AlB2-type CrB2 (P6/mmm)
functional: GGA-PBEsol
bulk modulus: 276 GPa
lab value: bulk modulus 230 GPa (powder, high-pressure X-ray diffraction)

NbRu2Cu (#123)
functional: r²SCAN
colour CIELAB (L*): 84
colour CIELAB (a*): -2
colour CIELAB (b*): -1
colour CIELAB (C*): 2

Sc2Pd3 (Cmcm)
functional: r²SCAN
formation energy: -0.89 eV per atom

AgCuHgSnSe4 (#82)
functional: r²SCAN
energy above competing phases: -1 meV/atom
cohesive energy: 2.89 eV/atom